## C37H28O4 (space group I-4, #82)
r²SCAN+rVV10 results
energy above the convex hull: 323 meV per atom
cohesive energy (E_coh): 5.20 eV per atom
crystal density: 1.26 g/cm³

## Zr3CN2 (space group Immm, #71)
r²SCAN results
minimum zirconium–carbon bond distance d_min: 2.30 Å
minimum zirconium–nitrogen bond distance d_min: 2.31 Å

## LaPtSb (space group P63/mmc, #194)
r²SCAN+rVV10 results
N(EF) with SOC: 0.25 per eV per atom

## La2Pt4Ga3P (space group P-4m2, #115)
r²SCAN results
N(EF) with SOC: 0.56 per eV per atom

## CoSnO4 (space group P21/c, #14)
r²SCAN+U+rVV10 results
max. atomic moment: 0.96 Bohr magnetons
spontaneous magnetization: 0.00 T
magnetic energy difference ΔE = E_other − EFM (lowest-energy other order): -1 meV per magnetic atom

## Zr9Ni2P4 (space group P4/mbm, #127)
r²SCAN results
phonon free energy Fph(50 K): 36 meV per atom
phonon free energy Fph(100 K): 34 meV per atom
phonon free energy Fph(200 K): 19 meV per atom
phonon free energy Fph(298 K): -7 meV per atom
phonon free energy Fph(600 K): -127 meV per atom
phonon free energy Fph(1000 K): -345 meV per atom

## DyFe4Al8 (space group I4/mmm, #139)
r²SCAN results
remark: metallic, and in good metals electrons carry most of the heat
K/G: 1.34
P-wave velocity VP: 6.73 km/s
S-wave velocity VS: 4.12 km/s
average sound velocity: 4.55 km/s
θD: 554 K
glass limit of κ_lat: 1.4 W m-1 K-1

## Al4SeS3 (space group Cm, #8)
MGGAC results
calculated smallest valence-to-conduction band gap at the same k-point: 1.975 eV

## 3R-WSe2
r²SCAN+rVV10 results
C11: 203 GPa
C12: 43.0 GPa
C13: 13.3 GPa
C33: 44.3 GPa
C44: 14.7 GPa
C14: 3.6 GPa

## CO2 (space group P42/mnm, #136)
HSE06+D3 results
calculated band gap: 8.3 eV

## LaMo2B6 (space group Immm, #71)
r²SCAN results
DOS at EF: 0.33 per eV per atom

## CuTlSe2 (space group I-42d, #122)
r²SCAN results
atomic volume: 26 Å^3/atom
lab value: volume 24.81 Å³/atom (diffraction)